First-principles data

Within r2SCAN, SrPd4As2 [Cmmm] is found to have a resistivity times mean free path along worst axis of 19.5 ×10⁻¹⁶ Ω m².
delafossite CuInO2 [R-3m] was studied in Boltzmann equation in r2SCAN, where its share of the lattice thermal conductivity that is tunnelling between modes at 300 K by the Boltzmann equation in r2SCAN equals 0.37 %, its ratio of the best direction's lattice thermal conductivity to the worst's at 300 K by the Boltzmann equation in r2SCAN equals 1.40, its lattice thermal conductivity in its worst direction at 300 K by the Boltzmann equation in r2SCAN equals 26.49 W/(m K), its mean width of the phonons, as a share of their frequency, at 300 K by the Boltzmann equation in r2SCAN equals 1.11 % and its mean lattice thermal conductivity at 300 K by the Boltzmann equation in r2SCAN equals 30.03 W/(m K).
Within r2SCAN, CaAg2Sn2 [I4/mmm] is found to have a resistivity times mean free path along worst axis of 19.2 ×10⁻¹⁶ Ω m².
Within r2SCAN+U, CuMoO4 [Cmcm] is found to have a volume of 13 Å³ per atom. As measured, CuMoO4 (P-1) has a volume of 12.68 Å³/atom (diffraction).
Within r2SCAN, rock-salt MnTe [Fm-3m] is found to have a mean spins with what they induce (Mn) of 4.75 μB.
Ag4HfTe4 [I-42m] was studied in r2SCAN+rVV10, where its energy above hull equals 60 meV/atom, its cohesive energy equals 3.59 eV/atom, its density equals 6.97 g/cm³ and its formation energy with spin-orbit coupling equals -0.314 eV/atom.
Within r2SCAN, SrRh2SiP [I4mm] is found to have a bulk modulus of 75 GPa.
K2HAsO4·6H2O [Cc] was studied in r2SCAN, where its bulk modulus equals 25 GPa.
Within r2SCAN, In3BP3As [Amm2] is found to have a volume of 23 Å³ per atom.
La3SbAs2 [Immm] was studied in r2SCAN+rVV10, where its resistivity times mean free path along worst axis equals 420 ×10⁻¹⁶ Ω m².
rock salt ScC [Fm-3m] was studied in r2SCAN, where its bulk modulus equals 161 GPa.
Within r2SCAN, Ba3Ca2Si2N6 [C2/c] is found to have an electron Frohlich coupling of 1.76, an electron polaron binding of 86 meV, an electron polaron mass of 0.80 m_e, a hole Frohlich coupling of 3.31, a hole polaron binding of 165 meV and a hole polaron mass of 4.6 m_e.
Within r2SCAN+rVV10, K3Ce2HfSe6 [C2/m] is found to have a largest spin moment within a sphere of 1.10 μB.
Within r2SCAN, ScHfIn2 [P4/mmm] is found to have an absorption of a small sphere in water (400 to 700 nm) of 14 μm²/μm³ and an absorption of a small sphere in water (700 to 1350 nm) of 7.5 μm²/μm³.
Within r2SCAN, Sr2AgAu7 [P-4m2] is found to have a width of hyperbolic range of 0.00 eV and a mean interband ε2 from 800 to 2500 nm of 34.
Within EAM (force field), MoPd5 [P-62m] is found to have a bulk modulus of 164 GPa.